Simulation summary

[hybrid DFT (HSE06)] sapphire (Al2O3), point defect V_Al (remark: v_Al(+2) can rearrange into a lower defect; the host may rearrange around v_Al(+2); v_Al can rearrange into a lower defect): total magnetisation (charge state +2) = 3 μ_B
[DFT (r2SCAN)] Sr3MnN3 in P63/m, Mn and Sr on each other's sites, charge: 0 (remark: ends as another defect, in which an exchanged atom lies far from the site that it was given): formation energy of a close antisite pair = 4.48 eV
[r2SCAN+rVV10] C5H3Br2N in #62: hole effective mass along the c axis = 0.87 m_0, hole effective mass along the b axis = 2.9 m_0, hole eff. mass (a direction) = 12 m_0
[DFT (r2SCAN)] LuAgSn in #189: shear modulus μ = 43.9 GPa, E-modulus = 112 GPa, negative ratio of transverse to axial strain = 0.28, calculated density = 9.87 g/cc, bulk modulus under hydrostatic loading = 83.5 GPa, universal elastic anisotropy (AU) = 0.19
[r2SCAN+rVV10] C24H18N4 in P-1: energy above the convex hull = 236 meV atom⁻¹, cohesive energy of the solid = 5.29 eV atom⁻¹, calculated density = 1.39 g/cc
[DFT (LDA)] B1 ScSe, ε_biax = +2% in the (001) plane: lowest optical-branch frequency at the BZ center (negative for an imaginary mode) = 223.9 cm-1
[DFT (r2SCAN)] SiO2 in #20 (remark: signs depend on the cell's orientation): linear EO (Pockels) coefficient r41 = -0.21 pm/V, linear EO (Pockels) coefficient r63 = -0.18 pm/V, linear EO (Pockels) coefficient r52 = -0.16 pm/V
[DFT (r2SCAN)] CaFe4Sb12 skutterudite: K0 = 73 GPa [measured: bulk modulus = 87 GPa (filled skutterudite, 300 K, high-pressure synchrotron powder XRD)]
[r2SCAN with HSE06 band edges] KNa2O(OH) in #107, point defect V_H (remark: further charges may be stable): number of unpaired electrons (q = 0) = 1, number of unpaired electrons (q = -1) = 0.00
[r2SCAN+rVV10] BrF5 in #14: shear modulus μ = 8 GPa, E-modulus = 20 GPa
[r2SCAN+rVV10 shifted to the HSE06 gap] Rb2PbCdCl6 in #225: lowest photon energy with direct absorption coefficient α_dir ≥ 10 μm⁻¹ = 4.36 eV, direct-transition absorption coefficient α(589 nm) = 0.00 per μm, η_max of an ideal 0.5 μm thick solar cell (direct transitions only) = 0.0 %
[hybrid DFT (HSE06)] Bi2(SeO3)3 in #14, mobile electrons: maximum S²σ/τ at 300 K = 11 ×10¹⁰ W/(m K² s)
[DFT (r2SCAN)] YScTeO6 in P-31c: highest phonon frequency ω_max = 745 cm-1, highest LO phonon frequency at Γ = 745 cm-1, phonon band center = 381 cm-1, θD (from mean phonon frequency) = 732 K, maximum phonon gap width Δω_max = 28 cm-1, ZPVE = 70.9 meV atom⁻¹
[DFT (r2SCAN)] Hf2GeSb3 in #115: number of electrons in occupied 5s states per Sb atom = 1.5, occupied Sb 5s band center relative to the Fermi level = -9.60 eV, number of electrons in occupied 5p states per Sb atom = 3.4, occupied Sb 5p band center relative to the Fermi level = -3.20 eV
[DFT (r2SCAN)] RbAuTe in #194, (11-20) face, film thickness 7.0 Å: surface IP = 4.39 eV
[r2SCAN+rVV10] Ag2Bi2NpS6 in C2/m: computed electronic band gap = 0.79 eV
[r2SCAN+rVV10] Nb3Se4(10-10)/Nb3S4(10-10): work of separation W_sep = 1.91 J m⁻², d_min (film–substrate) = 2.63 Å, interfacial contact potential = -0.0908 eV
[DFT (r2SCAN)] A15 V3Ir, neutral point defect v_V, V-rich growth conditions: formation energy E_f = 3.40 eV
[DFT (r2SCAN)] PdAu2Sn4 in #12: bare intraband plasma frequency ħω_p = 6.18 eV, minimum principal-axis bare plasma energy ħω_p,min = 4.75 eV, lowest plasmon energy = 13.07 eV, −Re(ε)/Im(ε) at a wavelength of 633 nm = 0.55, total solar absorptance of an opaque surface = 26 %, daylight transmittance of a 10 nm film = 16 %
[hybrid DFT (HSE06)] MoP5O15 in #11: largest absolute integrated magnetization in any Mo atomic sphere = 1.10 μ_B, largest absolute integrated magnetization in any O atomic sphere = 0.38 μ_B
[DFT-PBEsol] SrCa4CdSe6 in #12, -3.6% biaxial strain parallel to (010), zero out-of-plane strain (remark: without LO-TO splitting): highest-frequency Γ mode without LO–TO splitting = 253 cm-1
[DFT (r2SCAN)] Li4DyTm3S8 in #166: volume = 19.9 Å^3/atom
[hybrid DFT (HSE06)] SrMgB2O5 in #14, point defect N_O, on the 4e position, fractional coordinates 0.28, 0.08, 0.55: (1+/0) thermodynamic transition level above the valence band edge = 0.87 eV, (1+/0) thermodynamic transition level below the conduction band edge = 5.75 eV, (0/1−) thermodynamic transition level above the valence band edge = 2.40 eV, (0/1−) thermodynamic transition level below the conduction band edge = 4.22 eV
[DFT (r2SCAN)] Pa(BH4)3 in Fm-3c: absolute value of the nuclear quadrupole coupling constant of hydrogen = 0.118 MHz, highest zero-field quadrupole resonance frequency of the H nuclei = 0.095 MHz
[revPBE] FeI2 in P-3m1 (remark: it relaxed far from the starting structure): volume = 45.7 Å^3/atom
[DFT (r2SCAN)] V3FePt12 in P4/mmm: total magnetic moment per atom = 0.57 μB per atom
[r2SCAN+rVV10] Mg(XeF2)2(AsF6)2 in #55: energy separation ΔE to the next valence band = 0.00 eV
[DFT (r2SCAN)] KGaPH in #156: shortest Ga–H bond length = 1.63 Å, shortest Ga–P bond length = 2.39 Å, shortest K–H bond length = 2.56 Å
[DFT (r2SCAN)] V3Sn in #63: DOS at the Fermi level = 0.77 per eV per atom
[r2SCAN+U] NaAlVCl6 in P-31c: electron DOS mass mde = 15 m_0, effective DOS Nc (T = 300 K) = 1.5e+21 per cm³, gap to the next-higher conduction band in the same spin channel = 0.00 eV, hole eff. mass = 23 m_0, hole DOS effective mass = 15 m_0, effective DOS Nv (T = 300 K) = 1.4e+21 per cm³
[r2SCAN+rVV10] MgBrCl in #12: intralayer electron effective mass = 0.32 m_0, electron DOS mass mde = 0.34 m_0, effective DOS Nc (T = 300 K) = 4.9e+18 per cm³, CB1–CB2 separation = 0.88 eV, hole eff. mass = 1.6 m_0, in-plane hole effective mass m*h,∥ = 1.4 m_0
[DFT (r2SCAN)] Mg2Pt5ZnB2 in #127: DOS at the Fermi level = 0.31 per eV per atom